crystal	symmetry	system	method	remark	volume per atom [Å³/atom]	observed
NaGe2VO6	C2/c	-	r²SCAN+U	-	11.6	volume 11.60 Å³/atom (diffraction)
Li8SnSiO8	Amm2	-	MACE-MPA-0 (machine-learned potential)	-	10.3	-
ordered In0.5Ga0.5P0.5Sb0.5	Pmm2	-	PBEsol+D3(BJ)	-	25.9	-
Rb2AuBi	Cmcm	-	PBEsol	-	38.2	-
MnFe6Co	P4/mmm	+0.75% uniaxial strain parallel to [001]	MEAM (force field)	-	11.8	-
Sn3PbTe4	Pm-3m	pressure: 1.5 GPa	PET-OMat-S (machine-learned potential)	-	32.4	-
La4Co2Sn5	C2/m	-	r²SCAN	-	26.8	-
SrRhCl6	R-3m	-	r²SCAN	doubtful: it relaxed to a cell whose proportions differ from the given one's by over 8%	25.1	-
Hf6PtAl2	P-62m	+0.8% uniaxial strain along [1-100]	PBEsol	-	19.7	-
Pb2Ge3C	Cm	-	GAM	-	26.7	-
WMoCo	Imm2	-	r²SCAN	-	14.1	-
PrCuAl	P-62m	-	r²SCAN	-	20.8	-
LaNi2Ga	Pmma	-	r²SCAN	-	17.7	-
Li3Zn	I4/mmm	-	r²SCAN+rVV10	-	16.2	-
Na2Hf(PO4)2	P-3	-	r²SCAN	-	13.9	-
CdMnS2	Cm	(100) in-plane biaxial strain of +0.5%	PBEsol	-	22.4	-
ScIr2In	P4/mmm	-	r²SCAN	-	16.5	-
Pt2AuS4	P2/m	-	r²SCAN	-	19.3	-
ordered Al0.25Ga0.75P0.5As0.5	R3m	-	GFN1-xTB (tight binding)	-	22.7	-
NdCu4Si2	P42/mnm	-	r²SCAN	-	14.9	-
Nb2V3Pt	P6_3/mmc	-	r²SCAN	-	15.3	-
Li3RhPa2Se6	C2/m	-	r²SCAN	-	21.2	-
YFeB	P4/nmm	(001) in-plane biaxial strain of +1%	MACE-MPA-0 (machine-learned potential)	-	16.3	-
Zn3Sb2	C2/m	-	r²SCAN+rVV10	-	24.7	-
Na2MnO2	Immm	-	r²SCAN	-	12.9	-
Y3Ru2In	P4/mmm	(110) in-plane biaxial strain of +2%	BEEF-vdW	-	22.8	-
VMnFeSn	F-43m	-	LDA	-	12.5	-
Mo2OsB2	Pnnm	-	r²SCAN	-	11.1	-
Ba2Ga2SiO7	P2_1	-	r²SCAN	-	15.5	-
ditin trisulfide	R-3	-	r²SCAN+rVV10	-	25.0	Sn2S3 (Pnma): volume 23.28 Å³/atom (diffraction)
Ba2As	I4/mmm	-	PET-MAD-S 1.6 (machine-learned potential)	-	37.9	volume 38.07 Å³/atom (diffraction)
Mn3CoP3	C2/m	-	r²SCAN+rVV10	-	12.6	-